Computed values

| Crystal | Symmetry | Theory | Volume per atom [Å3/atom] | measured |
|---|---|---|---|---|
| trigonal strontium digermanide | P-3m1 | DFT (r2SCAN) | 25.4 | volume = 25.11 Å³/atom (diffraction) |
| monoclinic Re2BiO6 | C2/c | DFT (r2SCAN) | 12.2 | - |
| triclinic Mg2Y13 | P-1 | DFT (r2SCAN) | 32.0 | - |
| Hf2PdAl8 | P4/mmm | DFT (r2SCAN) | 16.9 | - |
| monoclinic NbSc6Te7Br7 | C2 | r²SCAN+D4 | 31.4 | - |
| monoclinic DySrF5 | C2/c | DFT (r2SCAN) | 13.5 | - |
| tetragonal Zn5PtRh4 | P4/mmm | DFT (r2SCAN) | 13.4 | - |
| Ni31Si12 | P321 | RPBE | 11.3 | volume = 11.01 Å³/atom (diffraction) |
| orthorhombic V3SiC | Cmcm | DFT-PBEsol | 11.3 | - |
| cubic Sn4AuAg3Sb4 | P-43m | MACE-MPA-0 (machine-learned potential) | 27.2 | - |
| Ca2O2BrCl2 | C2/m | hybrid DFT (HSE06) | 22.0 | - |
| Ag4TeS5 | Cm | r²SCAN+rVV10 | 23.8 | - |